r2SCAN+rVV10 gives Be2BO3H in R-3c (+1.5% biaxial strain in the (0001) plane) an orientationally averaged effective hole mass (harmonic average) of 1.485 m₀, an E_strain of 5.161 meV atom⁻¹ and a mean in-plane stress (negative in compression) of 6.064 GPa.
DFT-HSE06 gives Mn2In in No. 63 (remark: not the ground state; doubtful: it relaxed to a cell whose proportions differ from the given one's by over 8%) an average DOS within approximately ±0.2 eV of the Fermi level of 0.331 states/eV per atom, a spin polarisation of the electronic states near the Fermi level of -32.24 % and a max. atomic spin moment m_s of 4.349 μB.
DFT-r2SCAN predicts that Na3CrZr2S6 in C2/m has a density of states at the Fermi level of 0.27 per eV per atom.
r2SCAN+rVV10 predicts that Sr2MnO3 in No. 71 (-0.5% axial strain in the [010] direction) has an average DOS within approximately ±0.2 eV of the Fermi level of 0.108 states/eV per atom, a spin polarisation of the electronic states near the Fermi level of 4.65 % and a max. atomic spin moment m_s of 3.199 μB.
DFT-r2SCAN predicts that a (001) slab of Sc3IrO in No. 63 (outermost layer ScIr, subsurface Sc) has a work function φ of 3.55 eV.
mBEEF gives a neutral Mg-on-Bi antisite in Mg6AuBi2 in P-62m (27-atom cell, from the pure elements) (remark: doubtful: it includes the strain energy of another functional's geometry) a defect formation energy of 1.42 eV.
r2SCAN+U predicts that NbV3O8 in Cm has a G-modulus of 56 GPa and a Young's modulus of 151 GPa.
DFT-r2SCAN predicts that sanguite (KCuCl3) in No. 14 has a mean atomic volume of 24.3 Å³ per atom. Experiment gives it a volume of 24.06 Å³/atom (diffraction).
DFT-r2SCAN gives Rb2AcNpO6 in No. 225 an O NQR frequency ν_NQR (highest line) of 0.548 MHz.
r2SCAN+rVV10 gives Ag2SiTe3 in Cc a minimum silicon–tellurium bond distance d_min of 2.48 Å and a minimum silver–tellurium bond distance d_min of 2.73 Å.
r2SCAN+rVV10 gives a (110) slab of CuInTiS4 in No. 91 a surface formation energy of 0.56 J m⁻².
DFT-r2SCAN predicts that BaMg4Sn2 in P42/mnm has a bulk elastic modulus of 41 GPa.